Computed values

compound; symmetry; case; experimental value; method; remark; result
monoclinic Sc2(SeO3)(SeO4)(TeO3); #14; (10-1)-oriented surface, half a layer of O termination above O, O, half a layer of O, 2 O, SeTe, O, Sc2O2, Se2O2, Sc2O2, O, SeTe, 2 O and 2 O, from the bulk band edges; -; DFT (r2SCAN); -; conduction band minimum below the vacuum level 3.52 eV
β-tin(II) diphosphate; #2; -; -; DFT (r2SCAN); -; "density-of-states mass of conduction electrons 1.7 m0; effective density of states in the conduction band at 300 K 5.5e+19 per cm³; E_CB2 − E_CB1 0.01 eV; hole effective mass mp* 2.0 m0; hole DOS mass mdh 2.0 m0; hole effective density of states (Nv) at 300 K 7.3e+19 per cm³"
langasite-type La3Ga5SnO14; -; electrons; -; HSE06+SOC; -; "S (600 K, doping 1e+18 cm⁻³) -469 uV/K; S (600 K, doping 1e+19 cm⁻³) -275 uV/K; S (600 K, doping 1e+20 cm⁻³) -107 uV/K"
rhombohedral ZrTi3Sb4(11-20) surface; #146; Sb termination above ZrSb; -; DFT (r2SCAN); -; work function 4.45 eV
orthorhombic YNi4Rh; #65; -; -; DFT (r2SCAN); -; "shear modulus G 76.7 GPa; modulus of elasticity in tension 199 GPa; Poisson's ratio σ 0.30; crystal density 8.46 g/cm^3; bulk modulus 166 GPa; A^U 0.12"
hexagonal ZrRuC; #189; -; -; DFT (r2SCAN); -; "reflectivity (450 nm) 50 %; reflectivity (550 nm) 52 %; reflectivity (633 nm) 49 %; reflectivity (650 nm) 49 %"
A15 V3Ge; #223; -; bulk modulus 170 GPa (300 K); PET-OMat, Reuss's bound at 300 K, on a structure that the potential relaxed and DFT didn't; -; K0 157 GPa
triclinic Cu3AuF8; #2; -; -; hybrid DFT (HSE06); -; "highest Cu on-site moment magnitude within atom-centered spheres 0.82 μ_B; highest Au on-site moment magnitude within atom-centered spheres 0.59 μ_B"
monoclinic C12H2AgCl2N4; #13; -; -; r²SCAN+rVV10; -; "real dielectric function ε1(633 nm) 2.9; dielectric loss factor ε″ at 633 nm wavelength 0.56"
orthorhombic Y2Fe2RhIr2B4; #69; -; -; DFT (r2SCAN); -; mean ε2 over 800–2500 nm (interband only, no Drude term) 28
post-perovskite CaPtO3; -; -; -; DFT (r2SCAN); -; net magnetization 0.00 μB per atom
cubic CaNi4Zn; #216; -; -; DFT (r2SCAN); -; "reflectivity (450 nm) 55 %; reflectivity (550 nm) 66 %; reflectivity (633 nm) 67 %; reflectivity (650 nm) 67 %"
trigonal InMnGaF6; #149; under biaxial strain of +1.5% in the (0001) plane; -; hybrid DFT (HSE06); doubtful: two programs disagree under PBEsol; computed band-gap energy 4.52 eV
monoclinic Ca3IrZn; #14; -; -; DFT (r2SCAN); -; (ρλ)_max (worst transport axis) 34.1 ×10⁻¹⁶ Ω m²
orthorhombic AgGaSeS(011) surface; #24; S termination above Ga, from the bulk band edges; -; hybrid DFT (HSE06); -; surface ionization energy 6.42 eV
tetragonal SrV4O9; #85; -; -; r²SCAN+DMFT on the frontier bands at 600 K, paramagnetic; -; "computed paramagnetic-state energy gap from dynamical mean-field theory applied to the frontier bands 3.29 eV; persistent local magnetic moment (frontier-band DMFT) 1 μ_B"
trigonal In4Al2PSb5; #156; -; -; PET-OMAD-S (machine-learned potential); -; E_form -0.07 eV atom⁻¹
orthorhombic SrEuHf2O6; #65; -; -; DFT (r2SCAN); -; "electron effective mass along the c axis 0.37 m0; electron m* (∥ b) 0.39 m0; electron mass parallel to the a-axis 1.3 m0"
triclinic C8H8O2S2; #2; -; -; r²SCAN+rVV10; -; "density-of-states mass of conduction electrons 5.3 m0; effective density of states in the conduction band at 300 K 3.1e+20 per cm³; E_CB2 − E_CB1 2.73 eV; hole effective mass mp* 5.6 m0; hole DOS mass mdh 7.9 m0; hole effective density of states (Nv) at 300 K 5.6e+20 per cm³"
CdI2-type GeI2; P-3m1; -; GeI2 (P-6m2): volume 32.94 Å³/atom (diffraction); vdW-DF3-opt2; -; atomic volume 35.2 Å³/atom
KNO2; Cm; -; -; DFT (r2SCAN); -; K0 16 GPa
rhombohedral Sr3RuO6; #148; -; -; DFT (r2SCAN); -; C15 8.1 GPa
tetragonal Ba2In3Ga4Sn; #115; -; -; DFT (r2SCAN); -; "number of electrons in occupied 5p states per Sn atom 2.6; occupied Sn 5p band center relative to the Fermi level -3.24 eV"
monoclinic Rb2Ni2TeO6; #12; -; -; r²SCAN+U; -; "effective hole mass parallel to b 6.5 m0; m* of holes at 9° from the normal to (100) 20 m0"
C10H4I2O3; P-1; -; -; r²SCAN+rVV10; -; "C11 17.7 GPa; C12 6.7 GPa; C13 12.0 GPa; C22 29.9 GPa; C23 10.5 GPa; C33 34.6 GPa"
Cu2In3Sn; Fmm2; -; -; DFT (r2SCAN); -; atomic volume 19.7 Å³/atom
Cu4In3AlSe8; P1; -; -; DFT (r2SCAN); -; "electronic part of the relative permittivity (εel) 10.1; ε0 − ε∞ 2.69; refr. index 3.17; optical anisotropy Δn 0.009; reflectivity below the band gap 0.271; electronic part of the polarisability (αel) 68.3 Å³ per formula unit"
TbCoO3; Pnma; -; -; r²SCAN+U shifted to the HSE06 gap; 4f levels left out; "optical absorption edge at 1 μm⁻¹ (direct transitions only) 3.24 eV; computed excess of the optical onset over the energy gap 0.12 eV; optical absorption edge at 10 μm⁻¹ (direct transitions only) 3.45 eV; α_dir(589 nm) 0.00 per μm; η_max of an ideal 0.5 μm thick solar cell (direct transitions only) 2.6 %"
monoclinic Y4MgS7; #8; -; -; DFT (r2SCAN); without LO-TO splitting; highest Γ-point phonon frequency 337 cm-1
rhombohedral CaGa2SnO6; #148; holes; -; r²SCAN+SOC; -; "S (900 K, doping 1e+18 cm⁻³) 929 uV/K; S (900 K, doping 1e+19 cm⁻³) 730 uV/K; S (900 K, doping 1e+20 cm⁻³) 532 uV/K; S (900 K, doping 1e+21 cm⁻³) 334 uV/K"
rhombohedral Y2Sc3Se5; #166; -; -; DFT (r2SCAN); -; electrical resistivity of a square nanowire 8 nm wide at 300 K (r2SCAN) 72.0 μΩ cm
triclinic Sn2Se3S(10-1) surface; #2; 2 Se (out of Sn2Se3) termination above Sn2Se (out of Sn2Se3) and S, from the bulk band edges; -; r²SCAN+rVV10; -; conduction band minimum below the vacuum level 5.94 eV